DFT results

TiTaFePt (#216)
functional: r2SCAN meta-GGA
volume: 15 Å³ per atom

C6H14N4S2 (P-1)
functional: r2SCAN+rVV10
volume: 10 Å³ per atom
measured: volume 10.35 Å³/atom (123 K, diffraction)

Ra4CaCu2O6(CO3) (Amm2)
functional: r2SCAN+U
volume: 17 Å³ per atom

dugganite-type Pb3Mn3(TeO6)(PO4)2
functional: r2SCAN meta-GGA
volume: 15 Å³ per atom

ErPdSb (#216)
functional: rVV10
volume: 24 Å³ per atom

CaAu2Al (#194)
functional: DFT-LDA
volume: 19 Å³ per atom

YVI5 (#2)
functional: r2SCAN+U+rVV10
volume: 38 Å³ per atom

RbAu3Si (R3m)
functional: r2SCAN meta-GGA
volume: 23 Å³ per atom

Y5Ru4Zn (#123)
functional: r2SCAN meta-GGA
volume: 20 Å³ per atom

Ga2Al3As5 (I-4m2)
functional: rVV10
volume: 24 Å³ per atom

LuNbO3 (#1)
functional: r2SCAN meta-GGA
volume: 12 Å³ per atom

CsInGe (#129)
functional: r2SCAN meta-GGA
volume: 34 Å³ per atom

In2Al4P3Sb3 (P3m1)
functional: r2SCAN meta-GGA
volume: 27 Å³ per atom

Mg3Ti9O20 (#1)
functional: r2SCAN+U
volume: 12 Å³ per atom

Fe7Co (#166)
functional: r2SCAN meta-GGA
volume: 12 Å³ per atom

NbO(AsO4) (#19)
functional: r2SCAN meta-GGA
volume: 15 Å³ per atom